Simulation summary

PBEsol gives a (100)-oriented surface of tetragonal BaAuNiSn₂ (space group P4/nmm, tetragonal) (thickness t = 4.7 Å) a vacuum work function of 2.94 eV.
r2SCAN predicts that trigonal NaInP₂Se₆ (space group P3̄1c, trigonal) has a volume per atom of 26.6 A^3/atom.
r2SCAN+rVV10 gives cubic In₃Se₄ (space group P4̄3m, cubic) (remark: metallic, and in good metals electrons carry most of the heat) a K/μ of 9.58, a longitudinal sound velocity v_L of 2.57 km s⁻¹, a transverse elastic wave velocity v_t of 0.78 km s⁻¹, a Debye velocity of 0.89 km s⁻¹, a Debye temperature θ_D of 85 K and a lower limit of lattice thermal conductivity of 0.24 W m⁻¹ K⁻¹.
r2SCAN predicts that Cr2C (space group Pbcn) has a site magnetic moment (max.) of 1.88 μ_B, a magnetic polarization J of 0.00 T, an abs((N_↑ − N_↓)/(N_↑ + N_↓)) at E_F of 0.00 % and a FM stabilisation energy against the most favourable competing order of -103 meV per magnetic atom.
vdW-DF3-opt1 gives tetragonal NaCu₂VS₄ (space group P4̄2m, tetragonal) (in the NaCu₂VSe₄ lattice) (remark: doubtful) a m_h* (harmonic average over directions) of 0.851 m0.
TM gives hexagonal Ti₆MoSb₂ (space group P6̄2m, hexagonal) (remark: doubtful: it includes the strain energy of another functional's geometry) a ΔE_f of -0.33 eV per atom.
HSE06 predicts that Niᵢ migration in hexagonal La₂O₃ (q=0) has a (0 0 1) in-plane migration barrier of 0.82 eV.
r2SCAN gives a (111̄)-oriented surface of monoclinic NiPt₃Si₄ (space group Pm, monoclinic) (treated as non-magnetic) a surface energy σ of 1.39 J/m^2.
In experiments on unstrained LaFeO3 (orthorhombic perovskite, Pnma), the ordered moment is 3.9 μB (for Fe). PBEsol gives rhombohedral LaFeO₃ (space group R3̄c, rhombohedral) (ε_[112̄0] = +2%, uniaxial) a maximum site-projected spin moment of 2.445 μ_B.
HSE06 gives interstitial C in amorphous Ta2O5 (remark: this method missed its lab check; a learned potential made the glass; often inside a band) a spread (1σ) across sites of the vertical defect level above E_v for charge +2 to +3 of 0.24 eV.
HSE06 with r2SCAN's spin-orbit shift gives the 2D heterostructure GeS/WSi₂N₄ a computed band gap of the bottom layer of 2.730 eV and a computed band gap of the top layer of 2.380 eV.
r2SCAN gives Ga2AlAs3 (space group C222) a volume per atom of 22.8 A^3/atom.
r2SCAN predicts that tetragonal MnNi₂In₄ (space group P4/mmm, tetragonal) has a volume per atom of 17.8 A^3/atom.
r2SCAN+rVV10 gives orthorhombic RbNaAg₂Cl₄ (space group I222, orthorhombic) an E above hull of 52 meV atom⁻¹, a cohesive energy of the solid of 3.09 eV per atom and a mass density of 3.69 g/cm³.
r2SCAN gives the (001) surface of Ti3Se4 (space group C2/m) (ending in half a plane of Se over half a plane of Ti, half a plane of Se and Ti) a direction-averaged surface stress (tensile positive) of 0.3 N/m.
r2SCAN gives the (100) surface of La2NiTiO6 (space group P21/c) a surface energy σ of 1.31 J/m^2.
r2SCAN predicts that Zr2Rh3Zn (space group P-3m1) has a partial DOS of Zr 4d states at E_F per eV and Zr atom of 0.64, a partial DOS of Rh 4d states at E_F per eV and Rh atom of 0.64 and a partial DOS of Zn 3d states at E_F per eV and Zn atom of 0.006.
WC gives PtAgF4 (space group C2/m) a ΔE_f of -1.11 eV per atom.
r2SCAN+rVV10 predicts that half-Heusler LiMgBi has a valence-band separation E_v1 − E_v2 of 0.00 eV.
r2SCAN gives monoclinic ZnIn₅ (space group C2/m, monoclinic) a volume per atom of 24.5 A^3/atom.
TM predicts that monoclinic KLaTi₂O₆ (space group C2/m, monoclinic) has a volume per atom of 17.0 A^3/atom.
r2SCAN predicts that tetragonal Ba₂GaAl₄Si₃ (space group P4̄m2, tetragonal) has an unscreened Drude plasma energy of 5.03 eV, a minimum principal-axis bare plasma energy ħω_p,min of 1.52 eV, a lowest plasmon frequency of 12.60 eV, a percentage of solar radiation absorbed by an opaque slab of 40 %, a visible light transmittance of a 10 nm film of 19 % and a spectral extent of optical hyperbolicity of 0.21 eV.
MACE-MPA-0 (machine-learned potential) predicts that triclinic CoNiAl₁₂ (space group P1̄, triclinic) has a shear modulus (VRH average) of 29.63 GPa, an E_VRH of 80.25 GPa, a frequency of the highest optical mode at Γ in the computed cell of 325.8 cm^-1, an energy relative to the composition-weighted average of NiAl₆ and CoAl₆ in their C2/m forms of 0.158 meV atom⁻¹, a Poisson's ratio ν_H in the Hill approximation of 0.354 and an aggregate compressional wave velocity V_P of 6.209 km s⁻¹.
r2SCAN predicts that CdI2-type HfS₂ (ε_[0001] = -1%, uniaxial) has a m_h* (harmonic average over directions) of 0.794 m0.
r2SCAN predicts that SrCaMnS3 (space group Pnma) has an E above hull of 63 meV atom⁻¹, a cohesive energy of the solid of 4.61 eV per atom and a mass density of 3.37 g/cm³.
r2SCAN+rVV10 predicts that a (111)-oriented surface of monoclinic Eu₂Zn₂P₃ (space group C2/m, monoclinic) has a surface energy σ of 0.92 J/m^2.
PET-MAD-S 1.6+D3(BJ) (machine-learned potential) predicts that Fr3ScF6 (space group I4/m) has a lowest optical-branch frequency at the BZ center (negative for an imaginary mode) of 49.04 cm^-1.
r2SCAN gives Rh2PtIn (space group I4/mmm) an electronic density of states N(E_F) with SO coupling of 1.21 per eV per atom.
r2SCAN+rVV10 gives amorphous Sb47Te53 (remark: a learned potential made the glass) a ρ of 5.901 g/cm³, a Young modulus of 20.396 GPa, a mean coordination of 2.667, a mean bond distance of 2.889 Å and a formation energy relative to the pure elements of 0.021 eV per atom.
r2SCAN with spin–orbit coupling gives electrons in the conduction band of tetragonal In₂TeS₂ (space group I4₁md, tetragonal) a thermopower S with 1e+18 carriers/cm³ at 600 K of -410 μV K⁻¹, a thermopower S with 1e+19 carriers/cm³ at 600 K of -219 μV K⁻¹ and a thermopower S with 1e+20 carriers/cm³ at 600 K of -78 μV K⁻¹.
r2SCAN with spin–orbit coupling gives electrons in the conduction band of tetragonal TlIO₄ (space group I4₁/a, tetragonal) a thermopower S with 1e+18 carriers/cm³ at 600 K of -674 μV K⁻¹, a thermopower S with 1e+19 carriers/cm³ at 600 K of -476 μV K⁻¹, a thermopower S with 1e+20 carriers/cm³ at 600 K of -281 μV K⁻¹ and a thermopower S with 1e+21 carriers/cm³ at 600 K of -108 μV K⁻¹.
r2SCAN predicts that double perovskite Ba₂CaOsO₆ has a magnetic polarization J of 0.16 T and a spin polarization ratio at the Fermi level of 100 %.